Measured properties

## AsH6C6BrO3 (P21/c, 68 atoms per cell, 200 K, diffraction)
Measured results
unit cell volume: 802.2 Å³

## ReO3 (P6322, Z = 2)
Measured results
unit cell volume: 91.19 Å³

## IrBiSe (pyrite type, P213, Z = 4, 298 K, ordered)
Measured results
unit cell volume: 248.9 Å³

## ErFe2Si2 (I4/mmm, Z = 2, 293 K, powder diffraction)
Measured results
unit cell volume: 148.8 Å³

## CaCu3Rh4O12 (cubic AA'3B4O12-type perovskite, Im-3, 40 atoms per cell)
Measured results
unit cell volume: 404.2 Å³

## Fe2TiO4 (ulvaspinel, Fd-3m, Z = 8)
Measured results
unit cell volume: 620.4 Å³

## YH9C5N2O8 (C2221, Z = 4, 296 K, diffraction)
Measured results
unit cell volume: 1038 Å³

## PrO2 (CaF2 type, Fm-3m, Z = 4)
Measured results
unit cell volume: 156.9 Å³

## HfAg2S3 (Cmce, Z = 8, diffraction)
Measured results
unit cell volume: 970 Å³

## C5H9O3N2F (P212121, 80 atoms per cell, 143 K, diffraction)
Measured results
unit cell volume: 736.2 Å³

## Li (bcc, Im-3m, 2 atoms per cell, 293 K, 99.92% Li, X-ray diffraction)
Measured results
unit cell volume: 43.23 Å³

## Rb2FeCuC6N6 (Fm-3m, Z = 4, diffraction)
Measured results
unit cell volume: 994 Å³

## Ni(HO)2 (P-3m1, Z = 1, X-ray powder diffraction)
Measured results
unit cell volume: 38.97 Å³

## AlC2H6TeCl3 (Pbcm, 52 atoms per cell, 100 K, diffraction)
Measured results
unit cell volume: 861.4 Å³

## LaGa2 (AlB2 type (C32), P6/mmm, Z = 1)
Measured results
unit cell volume: 71.61 Å³

## Na3K6Sb(AlSb3) (hexagonal, P63/mmc, 28 atoms per cell)
Measured results
unit cell volume: 942.6 Å³